DFT results

1. CoMoP2 [P63/mmc]: r2SCAN meta-GGA volume 13.1 Å³/atom
2. Cu3LaSe3 [P-31m]: r2SCAN meta-GGA volume 21.2 Å³/atom
3. PuCdRbBr6 [P-31c]: r2SCAN+rVV10 volume 37.1 Å³/atom
4. Mg5CuO6 [C2/m]: HSE06 hybrid DFT volume 9.3 Å³/atom
5. Y4InS3 [I4/mmm]: HSE06 hybrid DFT volume 23.3 Å³/atom
6. Co2Lu2LaB2O3 [I4/mmm]: PET-MAD-S 1.6 (machine-learned potential) volume 12.3 Å³/atom
7. CrWNb2 [P4/mmm]: r2SCAN meta-GGA volume 15.9 Å³/atom
8. MgPt3Si [Cm]: r2SCAN meta-GGA volume 16.6 Å³/atom
9. SbGaO3 [Pcca]: MACE-MPA-0+D3(BJ) (machine-learned potential) volume 13.6 Å³/atom
10. Sn3Ag2Sr [P6/mmm]: PBEsol+D3(BJ) volume 24.4 Å³/atom
11. InCo3Ge2 [P6/mmm]: r2SCAN meta-GGA volume 14.7 Å³/atom
12. B-type scandium sesquioxide, at 6 GPa: PET-OMat-S (machine-learned potential) volume 11.0 Å³/atom [lab value: Sc2O3 (Ia-3) at ambient pressure: volume 11.96 Å³/atom (diffraction)]
13. Ti2GeO6 [I41/amd]: HSE06 hybrid DFT volume 11.0 Å³/atom
14. Zn3Ge2Te5 [Cm]: r2SCAN+rVV10 volume 28.5 Å³/atom
15. copper aluminium disulphide (CuAlS2) [R-3m]: HSE06 hybrid DFT volume 18.6 Å³/atom [lab value: CuAlS2 (I-42d): volume 18.38 Å³/atom (diffraction)]
16. LaNiInRuO6 [P-1]: r2SCAN+U volume 11.8 Å³/atom
17. AmFr2F8 [I4/mmm]: r2SCAN meta-GGA volume 26.5 Å³/atom
18. LiSr2BiS4 [Imma]: r2SCAN meta-GGA volume 24.7 Å³/atom
19. stannic selenide (SnSe2) [I4/mcm]: DFT (PBEsol) volume 24.7 Å³/atom [lab value: SnSe2 (P-3m1): volume 25.74 Å³/atom (diffraction)]
20. metallic silver (Ag) [Fm-3m]: DFT-LDA volume 16.0 Å³/atom [lab value: volume 16.87 Å³/atom (diffraction)]
21. SnIn4ZrMg2 [I4/mmm]: r2SCAN meta-GGA volume 23.1 Å³/atom
22. C18H17FO2S [P-1]: r2SCAN+rVV10 volume 9.3 Å³/atom
23. ZrHf2Se4Te2 [P3m1], at 1 GPa: r2SCAN+rVV10 volume 26.3 Å³/atom
24. Mn2B3 [Cmcm]: r2SCAN meta-GGA volume 8.2 Å³/atom
25. Ba4Sb2O9 [P63/mmc]: r2SCAN meta-GGA volume 17.6 Å³/atom
26. plumbous oxide (PbO) [I41/a]: HSE06 hybrid DFT volume 25.3 Å³/atom [lab value: PbO (P4/nmm): volume 19.64 Å³/atom (2 K, diffraction)]
27. Ag2S3 [R-3m], at 7.5 GPa: DFT-LDA volume 15.9 Å³/atom
28. AuNb2Ta [Cmmm]: r2SCAN meta-GGA volume 17.7 Å³/atom
29. BaLa5O8 [I-4]: HSE06 hybrid DFT volume 15.8 Å³/atom
30. potassium monouranate (K2UO4) [I4/mmm], +3% biaxial strain in the (100) plane: r2SCAN+rVV10+SOC volume 18.3 Å³/atom [lab value: unstrained K2UO4 (I4/mmm): volume 17.62 Å³/atom (diffraction)]
31. C12H24Cl2CuN4O18Sr2 [P-1]: r2SCAN+rVV10 volume 10.1 Å³/atom
32. C3H3F3N4 [P21/c]: r2SCAN+rVV10 volume 9.9 Å³/atom [lab value: volume 10.73 Å³/atom (153 K, diffraction)]